- CsAuTe in Pmma, orthorhombic, at 300 K: r2SCAN+rVV10 median group velocity of heat-carrying phonons along the direction of highest thermal conductivity 0.91 km s⁻¹, median relaxation time of heat-carrying phonons along the highest-κ direction 3.3 ps
- Pnna GeAsSe(001) on F-43m CdTe(110): r2SCAN+rVV10 with HSE06 band edges Ev(GeAsSe) - Ev(CdTe) -0.499 eV, Ec(GeAsSe) - Ec(CdTe) 0.488 eV
- CuGa2AsS2 in I-4m2, tetragonal, cobalt-on-copper substitution: r2SCAN with HSE06 band edges (remark: further charges may be stable) ε(+/0) − Ev 0.85 eV, donor ionization energy (+/0) 0.31 eV
- CdNiPuO6 in C2/c, monoclinic: r2SCAN+U conduction-band effective mass 9.50 m_e
- Sr7CaMnTi7O24 in R3m, rhombohedral: hybrid DFT (HSE06) calculated VBM–CBM gap 3.3 eV
- SnF4 in Cmmm: r2SCAN+rVV10 E above hull 70 meV atom⁻¹, cohesive energy (E_coh) 4.01 eV atom⁻¹, crystal density 5.13 g/cm3, formation energy with SOC -2.598 eV atom⁻¹ [measured: SnF4 (I4/mmm): cohesive energy 3.69 eV per atom (heats of formation), formation enthalpy -1171 kJ/mol; SnF4 (tetragonal, I4/mmm): density 4.78 g/cm³ (298 K)]
- K3AgF7 in Cm: r2SCAN with spin–orbit coupling anisotropy constant K 0.17 MJ/m³, MCA energy 0.20 meV per magnetic atom, total spin magnetisation (μ₀M_spin) 0.06 T
- SrCaInN (001) surface in Cmcm, orthorhombic, 7.4 Å film: DFT (r2SCAN) DOS near EF (about ±0.2 eV) 0.443 states/eV per atom
- La2Rh3Ir3B4 in P2/m, monoclinic: DFT (r2SCAN) 11 component of the elastic stiffness tensor in Voigt notation 403 GPa, 12 component of the elastic stiffness tensor in Voigt notation 186 GPa, 13 component of the elastic stiffness tensor in Voigt notation 113 GPa, 22 component of the elastic stiffness tensor in Voigt notation 249 GPa, 23 component of the elastic stiffness tensor in Voigt notation 191 GPa, 33 component of the elastic stiffness tensor in Voigt notation 421 GPa
- LaLiSTe in R-3m, rhombohedral: hybrid DFT (HSE06) calculated VBM–CBM gap 2.9 eV
- Rb4Ag2BiAs in Amm2, orthorhombic: r2SCAN+rVV10 heat of formation -0.4 eV atom⁻¹
- Fm-3m Au(111) on P21/c Pd7Se2(10-1): r2SCAN+rVV10 interface separation energy 2.36 J/m^2, minimum interfacial distance 2.60 Å, CPD 0.192 eV